Q: What does DFT-r2SCAN give for Sr13Ca2 (space group P-1)?
A: The nearest-neighbour bond length d(Sr–Ca) is 4.17 Å and the smallest strontium–strontium separation d_min is 4.18 Å.

Q: What does optB86b-vdW give for ilmenite-type CdGeO3?
A: The volume per atom is 12 Å³/atom.
In the lab, CdGeO3 (C2/c) shows a volume of 13.41 Å³/atom (diffraction).

Q: What does r2SCAN+rVV10 give for C12H18N2O3S (space group P-1, triclinic)?
A: The n-type DOS effective mass is 4.6 m₀, the conduction band effective density of states Nc at 300 K is 2.5e+20 per cm³, the splitting between the lowest and second-lowest conduction bands is 0.08 eV, the effective hole mass is 6.5 m₀, the density-of-states mass md* for holes is 4.8 m₀ and the effective valence band density of states (300 K) is 2.7e+20 per cm³.

Task: estimate the r2SCAN+rVV10 shifted to the HSE06 gap result for the thallium dysprosium yttrium selenide Tl3DyY2Se6 (space group C2/m, monoclinic).
Answer: refractive index along the a axis at 589 nm 2.92, index of refraction for b-polarized light (589 nm) 2.93 and refractive index along c* at a wavelength of 589 nm 3.06

Q: What does r2SCAN+rVV10 give for the barium tantalum selenide BaTa2Se6 (space group P-31m, trigonal)?
A: The formation energy relative to the convex hull is 93 meV atom⁻¹, the atomization energy per atom is 5.02 eV per atom, the mass per unit volume is 6.09 g cm⁻³ and the heat of formation with spin-orbit effects included is -1.116 eV per atom.

Task: estimate the r2SCAN+rVV10 result for C14H4O6 (space group P21/c, monoclinic).
Answer: energy spacing of the two uppermost valence bands 0.00 eV

Q: What does r2SCAN+rVV10 give for Cs3YPu2Se6 (space group C2/m)?
A: The volume per atom is 33 Å³/atom.

Task: estimate the DFT-r2SCAN result for the rubidium gold chloride Rb2AuCl (space group R-3m, rhombohedral).
Answer: calculated E_gap 3.1 eV